crystal, space group, system, method, remark, result, measured
Ti2N, P-3m1, -, AM05, -, ΔE_f -1.37 eV atom⁻¹, Ti2N (P42/mnm): formation enthalpy = -397.4 kJ/mol (handbook value quoted as experimental)
Ga3IrLa4, Pmm2, -, DFT-r2SCAN, -, DOS(E_F) 0.93 per eV per atom, -
Ru2Si, Pnma, -, DFT-r2SCAN, -, volume per atom 13.0 Å^3/atom, -
AlICl6, P21, "interstitial lithium, in equilibrium with the phases into which the crystal would decompose", r2SCAN+rVV10 with HSE06 band edges, further charges may be stable, E_form at the VBM (q = +1) -0.41 eV, -
chalcopyrite AlGaP2, -, "(001) surface, terminated by a half layer of P over GaAl, from the bulk band edges", DFT-r2SCAN, -, conduction band minimum below the vacuum level 3.96 eV, -
strontium fluorovanadate, P63/m, -, DFT-r2SCAN, -, ν of the strongest IR band 804 cm-1; highest infrared intensity among the vibrational modes 5530 km/mol; total integrated IR intensity 12390 km/mol; highest polar LO phonon frequency 916 cm-1, -
Pt2Mg4La, P42/mnm, -, DFT-r2SCAN, -, R at λ = 450 nm 58 %; R at λ = 550 nm 62 %; R at λ = 633 nm 63 %; R at λ = 650 nm 64 %, -
rhombohedral MgCN2(01-12)/orthorhombic SrCaGe(001) stack, -, -, r2SCAN+rVV10 with HSE06 band edges, -, VBO (MgCN2 − SrCaGe) -3.24 eV; CBO (MgCN2 − SrCaGe) 0.93 eV, -
Ga2TeS, P4/mmm, -, DFT-r2SCAN, -, cell parameter a 3.944 Å; lattice parameter c 5.590 Å; ρ_calc 5.711 g/cm³; average nearest-neighbor distance ⟨d_NN⟩ 2.789 Å; minimum first-shell distance around S 2.789 Å; longest S bond length in the first coordination shell 2.795 Å, -
Nd2H2I3Br, P3m1, -, r2SCAN+rVV10, -, volume per atom 27.3 Å^3/atom, -
Cd2HgS3, Cmc21, holes in the valence band, r2SCAN+SOC, "The undoped crystal's own electrons and holes change the coefficient by 10 μV/K or more up to 10¹⁸ per cm³ at 900 K, and the second set's often at heavier doping and lower temperature too. Those values hang on the gap, and on giving electrons and holes the same relaxation time. r2SCAN usually makes a gap too narrow. HSE06 gives these bands a gap of 1.60 eV", thermopower S with 1e+18 carriers/cm³ at 300 K 567 μV/K; thermopower S with 1e+19 carriers/cm³ at 300 K 370 μV/K; thermopower S with 1e+20 carriers/cm³ at 300 K 188 μV/K; thermopower S with 1e+21 carriers/cm³ at 300 K 63 μV/K, -
LaSeO3F, P21/m, -, DFT-r2SCAN, without LO-TO splitting, ω_max(Γ) 844 cm-1, -
Ga4Ni3MnY2, P-4m2, -, DFT-r2SCAN, -, volume per atom 16.6 Å^3/atom, -
Zr5Sb3N, P63/mcm, 121Sb Mössbauer spectrum, DFT-r2SCAN, -, Sb isomer shift relative to InSb 1.83 mm/s; Sb quadrupole coupling constant 6.84 mm/s; antimony electric field gradient (V_zz) -15.6 ×10²¹ V/m²; (V_xx − V_yy)/V_zz at the Sb site 0.90, -
Rh4Zr4SbAs3, P-43m, -, DFT-PBEsol, -, low-frequency dielectric constant 22.8, -
ScZnGaSn, Pmmm, -, DFT-r2SCAN, -, interband contribution to ε_2 at 0.5 eV 65; interband contribution to ε_2 at 0.75 eV 30; interband contribution to ε_2 at 1 eV 26; interband contribution to ε_2 at 1.25 eV 28; interband contribution to ε_2 at 1.5 eV 34; interband contribution to ε_2 at 2 eV 31, -
Co12ScB6, R-3m, -, DFT-r2SCAN, -, unscreened plasma frequency 2.85 eV; root-mean-square Fermi velocity 2.07 ×10⁵ m/s; interconnect figure of merit ρλ 15.4 ×10⁻¹⁶ Ω m²; minimum plasma frequency 2.55 eV; largest principal plasma frequency 2.98 eV; resistivity scaling figure of merit ρλ for the best axis 15.2 ×10⁻¹⁶ Ω m², -
HgBaBr6, P2/m, -, r2SCAN+rVV10 shifted to the HSE06 gap, -, refractive index at 589 nm for light polarized along b 1.92; RI at 589 nm (43° from the c axis) 1.98; n(589 nm) at 34° from the a axis 3.37, -
Ga3CuCa3Ge2, P-62m, -, DFT-r2SCAN, -, product of resistivity and electron mean free path along the least favourable axis 36.5 ×10⁻¹⁶ Ω m², -
Pd5CaB2, Immm, -, DFT-r2SCAN, -, Ca-3d N(E_F) per eV per Ca atom 0.083; Pd-4d N(E_F) per eV per Pd atom 0.11; B-2p N(E_F) per eV per B atom 0.26, -
Ni4TiHf2Sb4, I-42m, holes in the valence band, HSE06+SOC, -, (S²σ/τ)_max at T = 300 K 14 ×10¹⁰ W/(m K² s); (S²σ/τ)_max at T = 600 K 38 ×10¹⁰ W/(m K² s); (S²σ/τ)_max at T = 900 K 61 ×10¹⁰ W/(m K² s), -
In2Pd3As, Cmc21, "(100) surface, 5.8 Å film", BEEF-vdW, doubtful: it includes the strain energy of another functional's geometry, surface formation energy 0.81 J/m2, -
TiK3F8, Cmcm, -, DFT-HSE06, -, size of the largest magnetic moment inside any fluorine atomic sphere 0.48 μ_B, -
Sr4Ta2O9, P63/m, -, DFT-r2SCAN, -, ν of the strongest IR band 651 cm-1; highest infrared intensity among the vibrational modes 3679 km/mol; total integrated IR intensity 11177 km/mol; highest polar LO phonon frequency 802 cm-1, -